The measured electron affinity of phosphorus is 0.75 eV. The electron affinity of iridium is 1.56 eV. Rhodium's electron affinity is 1.14 eV. Manganese has no positive electron affinity: its atomic anion is unbound. The electron affinity of the silver atom is 1.30 eV. The element thallium has an electron affinity of 0.32 eV.